DFT results

a learned potential, harmonic, at constant volume, on a structure that the potential relaxed and DFT didn't predicts that Ti2AlC MAX phase [P63/mmc] has a harmonic heat capacity at 298 K by a learned potential of 77.2 J/(mol K). Measurements on Ti2AlC (P63/mmc) find a heat capacity of 78 J/(mol K) (ceramic, 298 K). GGA-PBEsol predicts that Ca2Pb [Fm-3m, cubic] has a lowest zone-centre optic mode frequency (negative when imaginary) of 127.7 cm-1, a mean coefficient of linear thermal expansion at T = 300 K of 15.41 10⁻⁶/K, a Grüneisen constant γ at 300 K of 1.264, a heat capacity at constant pressure (300 K) of 73.83 J/(mol K) and a standard entropy at 298.15 K of 126.21 J/(mol K). Experimentally, Ca2Pb (Pnma) has a standard entropy of 105.5 J/(mol K) (298 K). GGA-PBEsol predicts that CsCl-type MgRh [Pm-3m, cubic] has a mean coefficient of linear thermal expansion at T = 300 K of 11.97 10⁻⁶/K, a Grüneisen constant γ at 300 K of 1.774, a heat capacity at constant pressure (300 K) of 47.16 J/(mol K) and a standard entropy at 298.15 K of 59.12 J/(mol K). GGA-PBEsol gives rock-salt TiN [Fm-3m, cubic] a mean coefficient of linear thermal expansion at T = 300 K of 6.523 10⁻⁶/K, a Grüneisen constant γ at 300 K of 1.784, a heat capacity at constant pressure (300 K) of 37.22 J/(mol K) and a standard entropy at 298.15 K of 29.38 J/(mol K). In experiments on it, the linear thermal expansion coefficient is 9.4 10⁻⁶/K (B1-NaCl), the heat capacity is 37.2 J/(mol K) (300 K) and the standard entropy is 7.24 cal/(mol K) (S(298.15 K) - S(0 K)). GGA-PBEsol predicts that AgAl3 [Pm-3m, cubic] has a lowest zone-centre optic mode frequency (negative when imaginary) of 97.42 cm-1, a mean coefficient of linear thermal expansion at T = 300 K of 22.27 10⁻⁶/K, a Grüneisen constant γ at 300 K of 2.562, a heat capacity at constant pressure (300 K) of 99.24 J/(mol K) and a standard entropy at 298.15 K of 139.12 J/(mol K). PET-MAD, harmonic, on a structure that the potential relaxed and DFT didn't gives Cs2AgTaSe4 [Imm2, orthorhombic] an upper-to-lower edge frequency ratio of the lowest phonon band gap (machine-learning potential, 1 if no gap) of 1.13, a zero-point vibrational energy (ZPVE) from a machine-learning interatomic potential of 20.2 meV/atom and a vibrational entropy at 298 K from a machine-learning potential of 388.8 J/(mol K). GGA-PBE predicts that NaI [Fm-3m] has a mean coefficient of linear thermal expansion at T = 300 K of 47.42 10⁻⁶/K, a Grüneisen constant γ at 300 K of 1.847, a heat capacity at constant pressure (300 K) of 52.98 J/(mol K) and a standard entropy at 298.15 K of 101.10 J/(mol K). When it is measured, the linear thermal expansion coefficient is 48 10⁻⁶/K (NaCl type), the Grüneisen parameter is 1.715 (rock salt, single crystal, 295 K, thermodynamic), the heat capacity is 52.09 J/(mol K) (298 K) and the standard entropy is 98.5 J/(mol K) (298 K). PET-OMAD-S (machine-learned potential) gives zinc-blende ZnS [F-43m, cubic] a mean coefficient of linear thermal expansion at T = 300 K of 6.290 10⁻⁶/K, a Grüneisen constant γ at 300 K of 0.736, a heat capacity at constant pressure (300 K) of 45.22 J/(mol K) and a standard entropy at 298.15 K of 58.84 J/(mol K). As measured, it has a linear thermal expansion coefficient of 6.36 10⁻⁶/K (zincblende, 300 K), a Grüneisen parameter of -0.14 (zincblende, low-temperature limit, from thermal expansion), a heat capacity of 11 cal/(mol K) (sphalerite, 298 K) and a standard entropy of 58 J/(mol K) (cubic (α)). LDA gives antifluorite Li2S a mean coefficient of linear thermal expansion at T = 300 K of 20.25 10⁻⁶/K, a Grüneisen constant γ at 300 K of 1.187, a heat capacity at constant pressure (300 K) of 62.82 J/(mol K) and a standard entropy at 298.15 K of 56.67 J/(mol K). Experiment gives it a standard entropy of 61 J/(mol K) (298 K). r2SCAN, harmonic predicts that YNiSi2 [Cmcm, orthorhombic] has a high-to-low edge ratio of the lowest-lying vibrational band gap at the r2SCAN level (1 if no gap opens) of 1.1, a r2SCAN-calculated energy of zero-point motion of 44.1 meV/atom and a r2SCAN phonon entropy S_ph(298 K) of 102.0 J/(mol K). PBEsol, harmonic predicts that NbOsSb [F-43m, cubic] (element: Sb) has a PBEsol first phonon gap edge ratio (upper/lower, 1 if gapless) of 1, an E_ZPE from PBEsol phonons of 31.8 meV/atom, a PBEsol vibrational entropy S_vib at 298 K of 96.3 J/(mol K), a PBEsol antimony phonon band center of 166 cm-1, a PBEsol ⟨F⟩ of Sb of 216 N/m and a Sb RMS thermal displacement per Cartesian direction at 0 K from PBEsol of 0.031 Å. PBEsol, harmonic predicts that NaLi2AlH6 [P-3, trigonal] has a PBEsol first phonon gap edge ratio (upper/lower, 1 if gapless) of 1.07, an E_ZPE from PBEsol phonons of 128.0 meV/atom, a PBEsol vibrational entropy S_vib at 298 K of 122 J/(mol K) and a vibrational heat capacity at 298 K from PBEsol harmonic phonon calculations of 127 J/(mol K). PET-OMAD-S (machine-learned potential) gives InGaN2 [I-42d, tetragonal] a lowest zone-centre optic mode frequency (negative when imaginary) of 133.6 cm-1, a mean coefficient of linear thermal expansion at T = 300 K of 4.163 10⁻⁶/K, a Grüneisen constant γ at 300 K of 0.808, a heat capacity at constant pressure (300 K) of 75.68 J/(mol K) and a standard entropy at 298.15 K of 80.80 J/(mol K). PBEsol, quasi-harmonic to first order, at constant pressure gives Al4CO4 [Cc, monoclinic] an isobaric heat capacity C_p at 300 K (PBEsol) of 146.7 J/(mol K). GGA-PBEsol predicts that rock-salt YS has a mean coefficient of linear thermal expansion at T = 300 K of 11.17 10⁻⁶/K, a Grüneisen constant γ at 300 K of 1.855, a heat capacity at constant pressure (300 K) of 46.96 J/(mol K) and a standard entropy at 298.15 K of 59.30 J/(mol K). PET-OMAD-S (machine-learned potential) predicts that rock-salt SrO [Fm-3m, cubic] has a mean coefficient of linear thermal expansion at T = 300 K of 12.78 10⁻⁶/K, a Grüneisen constant γ at 300 K of 1.517, a heat capacity at constant pressure (300 K) of 45.96 J/(mol K) and a standard entropy at 298.15 K of 56.42 J/(mol K). In the lab, SrO (Fm-3m) shows a linear thermal expansion coefficient of 13.3 10⁻⁶/K (273 to 1473 K), a Grüneisen parameter of 1.694 (rock salt, 298 K, thermodynamic, from expansion, bulk modulus and heat capacity), a heat capacity of 45 J/(mol K) (298 K) and a standard entropy of 54.4 J/(mol K) (298.15 K, evaluated compilation). GGA-PBEsol predicts that body-centered cubic Nb has a mean coefficient of linear thermal expansion at T = 300 K of 7.314 10⁻⁶/K, a Grüneisen constant γ at 300 K of 1.716, a heat capacity at constant pressure (300 K) of 25.09 J/(mol K) and a standard entropy at 298.15 K of 35.59 J/(mol K). In the lab, it shows a linear thermal expansion coefficient of 7.3 10⁻⁶/K (bcc, 298 K), a Grüneisen parameter of 1.58, a heat capacity of 24.7 J/(mol K) (single crystal, 298 K) and a standard entropy of 36.4 J/(mol K) (bcc, 298.15 K). a learned potential, harmonic, on a structure that the potential relaxed and DFT didn't predicts that Mn2BeB2 [P4/mbm] has an upper-to-lower edge frequency ratio of the lowest phonon band gap (machine-learning potential, 1 if no gap) of 1.03, a zero-point vibrational energy (ZPVE) from a machine-learning interatomic potential of 88.5 meV/atom and a vibrational entropy at 298 K from a machine-learning potential of 56.0 J/(mol K). self-consistent phonons (a learned potential corrected by PBEsol, on DFT's structure as the potential relaxed it when warm) gives LiBiTe2 [R-3m, rhombohedral] (temperature: 300) a vibrational free energy at 300 K (SCPH, PBEsol-corrected ML potential) of -62.0 meV/atom, a vibrational entropy at 300 K (SCPH, PBEsol-corrected ML potential) of 182.0 J/(mol K) and a SCPH phonon stabilisation temperature with an interatomic potential corrected to PBEsol of 0.0 K. PET-OMAD-S (machine-learned potential) predicts that cubic antiperovskite MgCNi3 has a lowest zone-centre optic mode frequency (negative when imaginary) of 157.2 cm-1, a mean coefficient of linear thermal expansion at T = 300 K of 10.28 10⁻⁶/K, a Grüneisen constant γ at 300 K of 1.764, a heat capacity at constant pressure (300 K) of 105.50 J/(mol K) and a standard entropy at 298.15 K of 125.40 J/(mol K). PET-OMAD-S (machine-learned potential) gives Cr3Sn [Pm-3n, cubic] a lowest zone-centre optic mode frequency (negative when imaginary) of 105.1 cm-1, a mean coefficient of linear thermal expansion at T = 300 K of 8.967 10⁻⁶/K, a Grüneisen constant γ at 300 K of 2.024, a heat capacity at constant pressure (300 K) of 91.72 J/(mol K) and a standard entropy at 298.15 K of 104.20 J/(mol K). PET-OMAD-S (machine-learned potential) gives YTlS2 [R-3m, rhombohedral] a standard entropy at 298.15 K of 158.16 J/(mol K). r2SCAN+rVV10, harmonic gives Li6HgBi [R-3m, rhombohedral] a high-to-low edge ratio of the lowest-lying vibrational band gap at the r2SCAN level (1 if no gap opens) of 1.96, a r2SCAN-calculated energy of zero-point motion of 41.1 meV/atom and a r2SCAN phonon entropy S_ph(298 K) of 245.6 J/(mol K). PBEsol, quasi-harmonic to first order, at constant pressure, with the electrons' part, if any predicts that Mg3Rh4As [Im-3m, cubic] has an isobaric heat capacity C_p at 300 K (PBEsol) of 188.0 J/(mol K). GGA-PBEsol gives NaYS2 [R-3m, rhombohedral] (under an applied pressure of 1 GPa) a lowest zone-centre optic mode frequency (negative when imaginary) of 135.8 cm-1, a mean coefficient of linear thermal expansion at T = 300 K of 15.28 10⁻⁶/K, an in-plane (⊥ c) coefficient of linear thermal expansion at 300 K of 11.24 10⁻⁶/K, a c-axis coefficient of thermal expansion (CTE) at 300 K of 23.37 10⁻⁶/K, a Grüneisen constant γ at 300 K of 1.346 and a heat capacity at constant pressure (300 K) of 94.12 J/(mol K). LDA gives zinc-blende BeSe (under an applied pressure of 4 GPa) a mean coefficient of linear thermal expansion at T = 300 K of 5.159 10⁻⁶/K, a Grüneisen constant γ at 300 K of 0.768, a heat capacity at constant pressure (300 K) of 38.16 J/(mol K) and a standard entropy at 298.15 K of 41.24 J/(mol K). PET-OMAD-S (machine-learned potential) gives AgSbTe2 [R-3m, rhombohedral] a lowest zone-centre optic mode frequency (negative when imaginary) of 76.31 cm-1, a mean coefficient of linear thermal expansion at T = 300 K of 26.99 10⁻⁶/K, a Grüneisen constant γ at 300 K of 2.866, a heat capacity at constant pressure (300 K) of 105.16 J/(mol K) and a standard entropy at 298.15 K of 197.80 J/(mol K). Measurements on AgSbTe2 (Fm-3m) find a standard entropy of 204.6 J/(mol K) (298 K, EMF). Measurements on AgSbTe2 (alloy, Fm-3m) find a Grüneisen parameter of 2.05 (300 K, thermodynamic). Measurements on AgSbTe2 (disordered rock salt, Fm-3m) find a heat capacity of 105 J/(mol K) (ceramic, 295 K, differential scanning calorimetry). self-consistent phonons (a learned potential corrected by r2SCAN, on DFT's structure as the potential relaxed it when warm) gives chalcopyrite CuInS2 [I-42d, tetragonal] (temperature: 300) a vibrational contribution to the free energy at 300 K by SCPH with an interatomic potential corrected to the r2SCAN level of -18.7 meV/atom, a S_vib (300 K, SCPH, r2SCAN-corrected MLIP) of 132.8 J/(mol K) and a temperature above which the structure is dynamically stable by SCPH with a machine-learning potential corrected to r2SCAN of 0.0 K. a learned potential, harmonic, on a structure that the potential relaxed and DFT didn't predicts that SrAg2SnSe4 [I222] (element: Sr) has an upper-to-lower edge frequency ratio of the lowest phonon band gap (machine-learning potential, 1 if no gap) of 1.15, a zero-point vibrational energy (ZPVE) from a machine-learning interatomic potential of 21.4 meV/atom, a vibrational entropy at 298 K from a machine-learning potential of 362.4 J/(mol K), an average vibrational frequency of Sr from a machine-learning potential of 82 cm-1 and a one-dimensional root-mean-square displacement of strontium at 298 K (MLIP) of 0.149 Å. a learned potential, harmonic, on a structure that the potential relaxed and DFT didn't gives KCuAlF6 [P4mm] an upper-to-lower edge frequency ratio of the lowest phonon band gap (machine-learning potential, 1 if no gap) of 1.14, a zero-point vibrational energy (ZPVE) from a machine-learning interatomic potential of 55.9 meV/atom and a vibrational entropy at 298 K from a machine-learning potential of 207.0 J/(mol K). PET-OMAD, quasi-harmonic to first order, at constant pressure (on a structure that the potential relaxed and DFT didn't) gives orthorhombic WP a constant-pressure heat capacity at 300 K from a machine-learning potential of 43.8 J/(mol K). PET-OMAD-S (machine-learned potential) predicts that β-tin Si [I41/amd] has a standard entropy at 298.15 K of 25.83 J/(mol K). As measured, Si (diamond, Fd-3m) has a standard entropy of 18.8 J/(mol K) (298 K).